TiMnRuIr (F-43m, no. 216) | DFT-r2SCAN | interband contribution to ε2 at 0.5 eV: 54 | interband contribution to ε2 at 0.75 eV: 14 | interband contribution to ε2 at 1 eV: 24 | interband contribution to ε2 at 1.25 eV: 37 | interband contribution to ε2 at 1.5 eV: 33 | interband contribution to ε2 at 2 eV: 30
trirutile Fe2TeO6, at 300 K | r2SCAN+U | lattice thermal conductivity κL: 19 W/mK | isotopically pure lattice thermal conductivity: 19 W/mK | lattice thermal conductivity κL for 100 nm grains: 10 W/mK | phonon thermal diffusivity: 6.6 mm²/s | constant-volume volumetric heat capacity ρc_v: 2.83 MJ/(m³ K) | Cv-weighted anharmonic phonon linewidth as % of frequency: 1.3
KBiO3 (Pnma, no. 62) | a learned potential, on slabs that it relaxed and DFT didn't | ⟨γ⟩_Wulff (MLIP-relaxed slabs, not DFT-relaxed): 0.52 J m-2 | surface area share of the dominant form in the equilibrium morphology (slabs relaxed by ML potential, not DFT): 48 % | Wulff shape flatness (MLIP-relaxed slabs, no DFT relaxation): 1.21 | Wulff shape elongation (MLIP-relaxed slabs, no DFT relaxation): 1.24 | sphericity Ψ of the Wulff construction from slabs optimized with a machine-learned interatomic potential and not with DFT: 0.89
Li2LaNpF8 (I-4, no. 82) | DFT-r2SCAN | electron effective mass mn* (density of states): 34 m0 | conduction-band effective DOS at 300 K: 5e+21 per cm³ | spacing of the two lowest conduction bands in the spin channel of the CBM: 0.04 eV | mh* (DOS): 40 m0 | effective density of states in the valence band at 300 K: 6.3e+21 per cm³ | E(VB) − E(VB−1) in the spin channel of the valence-band maximum: 0.05 eV
K3Nb2AsSe11 (Cc, no. 9) | r2SCAN0 | computed direct band gap: 2.94 eV
Li3P (Pm-3n, no. 223) | DFT-PBEsol (remark: doubtful) | volume per atom: 13.1 Å³/atom [measured: Li3P (P63/mmc): volume = 14.63 Å³/atom (167 K, diffraction)]
Mg4CdZnSbAs3 (P3m1) | DFT-HSE06 | computed electronic band gap: 0.46 eV
Sr2MgAu2 (C2/m) | DFT-r2SCAN | T_lum (film thickness 10 nm): 42 % | width of the energy range where the principal components of Re ε differ in sign: 0.00 eV | ⟨ε2^inter⟩ (800–2500 nm): 36
As2TeSe2 (R3m, no. 160), conduction electrons | HSE06 + spin-orbit coupling | S at carrier concentration 1e+18 cm⁻³ and T = 900 K: -279 μV K⁻¹ | S at carrier concentration 1e+19 cm⁻³ and T = 900 K: -384 μV K⁻¹ | S at carrier concentration 1e+20 cm⁻³ and T = 900 K: -225 μV K⁻¹ | S at carrier concentration 1e+21 cm⁻³ and T = 900 K: -120 μV K⁻¹
Sr2Au2Ge (C2/m, no. 12) | DFT-r2SCAN | small-sphere absorption in water over the 400–700 nm range: 29 μm²/μm³ | small-sphere absorption in water over the 700–1350 nm range: 5.7 μm²/μm³
arsenopyrite-type FeSbS, antimony-site vacancy, in the growth that favours it most | r2SCAN with HSE06 band edges (remark: further charges may be stable) | defect formation energy at the valence band maximum (q = +2): 0.85 eV | defect formation energy at the valence band maximum (q = 0): 1.90 eV | defect formation energy at the valence band maximum (q = -1): 2.55 eV | defect formation energy at the valence band maximum (q = -2): 3.43 eV | defect formation energy at the valence band maximum (q = -3): 4.75 eV
monoclinic HfO2 (P21/c), Y on Hf's site next to Y on Hf's site | PBE0 | transition level ε(-/0) measured from the VBM: 1.04 eV | transition level ε(2-/-) measured from the VBM: 1.18 eV